Computed values

Compound, Space group, Case, Functional, Remark, Result, experiment
monoclinic Tl2Hg3Se4, "C2/c, monoclinic", -, r²SCAN+rVV10, -, distance to the next valence band 0.00 eV, -
Cd3In2F8, C2/m, -, r²SCAN+rVV10, -, energy above hull 127 meV/atom; cohesive energy 3.47 eV/atom; density 4.85 g/cm³, -
rhombohedral Ag2CdSnBr6, "R3, rhombohedral", -, r²SCAN, -, elastic constant C13 31.73 GPa; elastic constant C33 46.72 GPa; elastic constant C44 8.46 GPa; Poisson's ratio (Hill average) 0.404; longitudinal speed of sound in a polycrystal 2.968 km/s; transverse speed of sound in a polycrystal 1.190 km/s, -
monoclinic HfZrSn2S8, "P2/m, monoclinic", "SL with (m, n) = (1, 1)", BEEF-vdW, doubtful: it includes the strain energy of another functional's geometry, energy of formation -0.96 eV/atom, -
Pt2Al, Pnma, -, r²SCAN, -, resistivity times mean free path along worst axis 24.2 ×10⁻¹⁶ Ω m², -
layered hexagonal MgMoN2, -, ε_biax = +1.6% in the (11-20) plane, SCAN, -, volume 9.8 Å³/atom, "unstrained MgMoN2 (P63/mmc): volume 9.68 Å³/atom (298 K, diffraction)"
tetragonal Sr2PdIn2Sn4, "I4/mmm, tetragonal", -, r²SCAN, -, plasma frequency 4.51 eV; rms Fermi velocity 6.88 ×10⁵ m/s; resistivity times mean free path 18.5 ×10⁻¹⁶ Ω m²; lowest plasma frequency 3.81 eV; highest plasma frequency 4.82 eV; resistivity times mean free path along best axis 16.3 ×10⁻¹⁶ Ω m², -
In2GeS4, C2/m, electrons, HSE06 + SOC, -, Seebeck coefficient at 300 K (doping 1e+18 per cm³) -437 μV/K; Seebeck coefficient at 300 K (doping 1e+19 per cm³) -250 μV/K; Seebeck coefficient at 300 K (doping 1e+20 per cm³) -113 μV/K; Seebeck coefficient at 300 K (doping 1e+21 per cm³) -30 μV/K, -
Cs2KMoBr6, Fm-3m, -, r²SCAN, -, volume 37.1 Å³/atom, -
monoclinic MgAs4, "P21/c, monoclinic", -, PBEsol, -, shear modulus (Hill average) 26.68 GPa; Young's modulus (Hill average) 67.67 GPa; highest zone-centre vibration of the computed cell 292.0 cm⁻¹; Poisson's ratio (Hill average) 0.268; longitudinal speed of sound in a polycrystal 4.240 km/s; transverse speed of sound in a polycrystal 2.387 km/s, -
tetragonal Sr2La4As3N2, "I4/mmm, tetragonal", -, r²SCAN+rVV10, -, absorption of a small sphere in water (400 to 700 nm) 6.7 μm²/μm³; absorption of a small sphere in water (700 to 1350 nm) 1.6 μm²/μm³, -
perovskite-type LuRh3B, -, -, r²SCAN, -, permittivity at 633 nm (ε1) 14; permittivity at 633 nm (ε2) 27, -
monoclinic Pt2Ag6Au, "C2/m, monoclinic", -, r²SCAN, -, absorption of a small sphere in water (400 to 700 nm) 24 μm²/μm³; absorption of a small sphere in water (700 to 1350 nm) 4.7 μm²/μm³, -
(001)-oriented Sr2MnReO6 double perovskite surface, -, terminated by 2 O over MnRe, r²SCAN, -, work function 4.96 eV, -
CsLiFeS2, Cmme, spins 120° spiral, WC, -, computed band gap 0.00 eV, -
Cd2SbAt, I-42d, -, r²SCAN+rVV10 shifted to the HSE06 gap, -, refractive index at 589 nm (across c) 3.21; refractive index at 589 nm (along c) 3.47, -